At the PET-OMAD-S (machine-learned potential) level, IrRh<sub>6</sub>In (P4/mmm, No. 123) (under uniaxial strain of +3% in the [001] direction) shows a volume of 14.4 Å³/atom.
At the DFT (r2SCAN) level, CrMn (Imma, No. 74) shows a Neel temperature of 2030 K, a mean field temperature of 2830 K, a Curie Weiss temperature of -4480 K, a magnon bandwidth of 621 meV and a fastest magnon speed of 100 km/s.
At the r²SCAN+rVV10 level, C<sub>16</sub>H<sub>20</sub>MnN<sub>6</sub>O<sub>8</sub> (P-1, No. 2) shows a site moments (Mn) of 4.19 μB.
According to hybrid DFT (HSE06), a (100)-oriented surface of BaSnSiSe<sub>4</sub> (P2<sub>1</sub>/m, No. 11) (terminated by 2 Se over Si, from the bulk band edges) has a surface electron affinity of 3.20 eV.
At the r²SCAN + spin-orbit coupling level, Mn2Co4Sn2C (I4/mmm) shows an orbital moments (spins along c, Co) of 0.030 μB, an orbital moments (spins along a, Co) of 0.047 μB and an orbital moments (spins along a, C) of 0.002 μB.
At the r²SCAN shifted to the HSE06 gap level, SrZn(SeO<sub>4</sub>)<sub>2</sub> (R-3, No. 148) shows a refractive index at 589 nm (across c) of 1.84 and a refractive index at 589 nm (along c) of 1.79.
According to r²SCAN + spin-orbit coupling, AgGa<sub>5</sub>Te<sub>8</sub> (C2, No. 5) (remark: The undoped crystal's own electrons and holes change the coefficient by 10 μV/K or more up to 10¹⁸ per cm³ at 300 K, up to 10¹⁹ at 600 K and up to 10²⁰ at 900 K, and the second set's often at heavier doping and lower temperature too. Those values, of which some even have their sign reversed, hang on the gap, and on giving electrons and holes the same relaxation time. r2SCAN usually makes a gap too narrow. HSE06 gives these bands a gap of 0.56 eV) has a undoped Seebeck coefficient (300 K) of -195 μV/K, a undoped Seebeck coefficient (600 K) of -139 μV/K and a undoped Seebeck coefficient (900 K) of -119 μV/K.
According to hybrid DFT (HSE06), MgHfN<sub>2</sub> (I4<sub>1</sub>/amd, No. 141) has a volume of 11.0 Å³/atom.
According to DFT (r2SCAN), MgRh4Zn2Si (P4/mmm) has a phonon-limited resistivity at 300 K of 4.6 μΩ cm.
According to rev-vdW-DF2, Pb3O4 (P42/mbc) has a calculated band gap of 1.14 eV. In the lab, it shows a band gap of 2.1 eV (powder, optical).
At the r²SCAN+rVV10 level, the YOF(0001)–Ni(111) interface shows a spacing of 2.24 Å.
According to DFT (r2SCAN), BaGe<sub>2</sub> (barium digermanide) (P4<sub>3</sub>32, No. 212) has a field gradient Vzz (Ba) of 4.60 ×10²¹ V/m², a field gradient's asymmetry (Ba) of 0.00, a quadrupole coupling size (Ba) of 26.3 MHz, a highest NQR line (Ba) of 13.1 MHz, a field gradient Vzz (Ge) of -11.7 ×10²¹ V/m² and a field gradient's asymmetry (Ge) of 0.00.